Calculated properties

TaWCo4 (No. 186)
functional: PBEsol+DMFT
electronic heat capacity coefficient: 27.726 mJ/(mol K²)

Sc4NiRu (No. 123)
functional: r²SCAN
E_hull: 37 meV per atom
cohesion energy: 4.89 eV/atom
electronic density of states at the Fermi level N(EF): 0.47 per eV per atom
band-structure Sommerfeld coefficient γ_band: 6.72 mJ/(mol K²)
ρ_calc: 4.80 g/cm3

MnCoGe4 (No. 87)
functional: r²SCAN
E_hull: 163 meV per atom
cohesion energy: 3.87 eV/atom
electronic density of states at the Fermi level N(EF): 0.23 per eV per atom
band-structure Sommerfeld coefficient γ_band: 3.24 mJ/(mol K²)
ρ_calc: 7.40 g/cm3

melt-quenched amorphous Cu-Zr-Ni-B (29 at.% Zr, 16 at.% Ni and 11 at.% B, balance Cu)
functional: r²SCAN
remark: a learned potential made the glass
vibrational contribution to the entropy at 300 K: 3.85 k_B per atom
zero-point vibrational energy (ZPVE): 36.2 meV per atom

glassy As-Se-S-Si (31 at.% Se, 27 at.% S and 11 at.% Si, balance As)
functional: r²SCAN+rVV10
remark: a learned potential made the glass
vibrational contribution to the entropy at 300 K: 4.27 k_B per atom
zero-point vibrational energy (ZPVE): 36.7 meV per atom

WCoCu (No. 107)
functional: PBEsol+DMFT
electronic heat capacity coefficient: 5.265 mJ/(mol K²)

V12ZnAl3 (No. 47)
functional: r²SCAN
E_hull: 92 meV per atom
cohesion energy: 4.40 eV/atom
electronic density of states at the Fermi level N(EF): 1.02 per eV per atom
band-structure Sommerfeld coefficient γ_band: 38.4 mJ/(mol K²)
ρ_calc: 5.77 g/cm3

Lu2NS (No. 194)
functional: r²SCAN
E_hull: 16 meV per atom
cohesion energy: 6.15 eV/atom
electronic density of states at the Fermi level N(EF): 0.33 per eV per atom
band-structure Sommerfeld coefficient γ_band: 3.12 mJ/(mol K²)
ρ_calc: 10.12 g/cm3

Ag3NpI2Br6 (No. 12)
functional: r²SCAN+rVV10
E_hull: 26 meV per atom
cohesion energy: 3.03 eV/atom
electronic density of states at the Fermi level N(EF): 0.43 per eV per atom
band-structure Sommerfeld coefficient γ_band: 12.2 mJ/(mol K²)
ρ_calc: 5.86 g/cm3
ΔHf (incl. SOC): -0.850 eV/atom

alpha-Ga2O3 (No. 167)
functional: PET-OMAD-S (machine-learned potential)
minimum optical phonon frequency ω_min at the Γ point (imaginary modes negative): 145.7 cm-1
average linear thermal expansion coefficient at 300 K: 7.344 ppm/K
Grüneisen coefficient at a temperature of 300 K: 1.434
Cp at 300 K: 95.35 J/(mol K)
298.15 K entropy: 85.00 J/(mol K)
measured: linear thermal expansion coefficient 11 10⁻⁶/K (α (corundum), powder, along c); Ga2O3 (C2/m): standard entropy 20.23 cal/(mol K) (298 K); Ga2O3 (monoclinic, C2/m): heat capacity 92.11 J/(mol K) (298 K)

NiPt (No. 187)
functional: r²SCAN
E_hull: 103 meV per atom
cohesion energy: 5.20 eV/atom
electronic density of states at the Fermi level N(EF): 1.10 per eV per atom
band-structure Sommerfeld coefficient γ_band: 5.20 mJ/(mol K²)
ρ_calc: 15.81 g/cm3
ΔHf (incl. SOC): -0.024 eV/atom
measured: NiPt (P4/mmm): formation enthalpy -19 kJ/mol (298 K, calorimetry); Pt0.5Ni0.5 (alloy, disordered fcc, Fm-3m): Sommerfeld coefficient 12.81 mJ/(mol K²) (polycrystal, disordered, low-temperature specific heat)

Ba2PtCu6Ga (No. 166)
functional: r²SCAN
E_hull: 93 meV per atom
cohesion energy: 3.80 eV/atom
electronic density of states at the Fermi level N(EF): 0.36 per eV per atom
band-structure Sommerfeld coefficient γ_band: 8.4 mJ/(mol K²)
ρ_calc: 7.72 g/cm3
ΔHf (incl. SOC): -0.200 eV/atom

Hf3Zr3RhBi2 (No. 189)
functional: r²SCAN
E_hull: 0.0 meV per atom
cohesion energy: 5.63 eV/atom
electronic density of states at the Fermi level N(EF): 0.60 per eV per atom
band-structure Sommerfeld coefficient γ_band: 12.78 mJ/(mol K²)
ρ_calc: 11.06 g/cm3
ΔHf (incl. SOC): -0.479 eV/atom

Rh4Pd5Si4 (I4/m)
functional: r²SCAN
E_hull: 98 meV per atom
cohesion energy: 5.30 eV/atom
electronic density of states at the Fermi level N(EF): 0.54 per eV per atom
band-structure Sommerfeld coefficient γ_band: 16.4 mJ/(mol K²)
ρ_calc: 9.75 g/cm3

V5Se2 (No. 139)
functional: PBEsol+DMFT
electronic heat capacity coefficient: 22.127 mJ/(mol K²)

Pd2PtAg (No. 65)
functional: r²SCAN
E_hull: 0.0 meV per atom
cohesion energy: 4.25 eV/atom
electronic density of states at the Fermi level N(EF): 1.02 per eV per atom
band-structure Sommerfeld coefficient γ_band: 9.64 mJ/(mol K²)
ρ_calc: 13.87 g/cm3
ΔHf (incl. SOC): -0.067 eV/atom

CuAlSnS4 (No. 74)
functional: a learned potential, quasi-harmonic to first order, at constant pressure, without any electrons' part, on a structure that the potential relaxed and DFT didn't
constant-pressure heat capacity at 300 K from a machine-learning potential: 156.1 J/(mol K)

Y2Ir3PdSi4 (P-4m2)
functional: r²SCAN
E_hull: 43 meV per atom
cohesion energy: 6.32 eV/atom
electronic density of states at the Fermi level N(EF): 0.42 per eV per atom
band-structure Sommerfeld coefficient γ_band: 9.8 mJ/(mol K²)
ρ_calc: 9.67 g/cm3
ΔHf (incl. SOC): -1.076 eV/atom

glassy zinc gallium tin tungsten oxide (Zn0.5Ga0.23Sn0.15W0.12O1.505)
functional: r²SCAN+rVV10
remark: a learned potential made the glass
vibrational contribution to the entropy at 300 K: 2.60 k_B per atom
zero-point vibrational energy (ZPVE): 65.9 meV per atom

RuBiO3 (No. 221)
functional: PBEsol+DMFT
electronic heat capacity coefficient: 16.450 mJ/(mol K²)

CuAl5Se8 (No. 111)
functional: r²SCAN
CV,m at 50 K: 99 J/(mol K)
CV,m at 100 K: 195 J/(mol K)
CV,m at 200 K: 284 J/(mol K)
CV,m at 298 K: 316 J/(mol K)
CV,m at 600 K: 340 J/(mol K)
CV,m at 1000 K: 346 J/(mol K)

TaNb2SiC4 (No. 156)
functional: PBEsol+DMFT
electronic heat capacity coefficient: 10.216 mJ/(mol K²)

Ti3NbGe2 (No. 25)
functional: PET-MAD, harmonic, on a structure that the potential relaxed and DFT didn't
upper-to-lower edge frequency ratio of the lowest phonon band gap (machine-learning potential, 1 if no gap): 1
zero-point vibrational energy (ZPVE) from a machine-learning interatomic potential: 37.9 meV per atom
MLIP vibrational entropy S_vib at 298 K: 168.0 J/(mol K)

Ba2PdUS5 (No. 36)
functional: r²SCAN+rVV10
E_hull: 72 meV per atom
cohesion energy: 5.12 eV/atom
electronic density of states at the Fermi level N(EF): 0.44 per eV per atom
band-structure Sommerfeld coefficient γ_band: 9.36 mJ/(mol K²)
ρ_calc: 5.65 g/cm3
ΔHf (incl. SOC): -1.766 eV/atom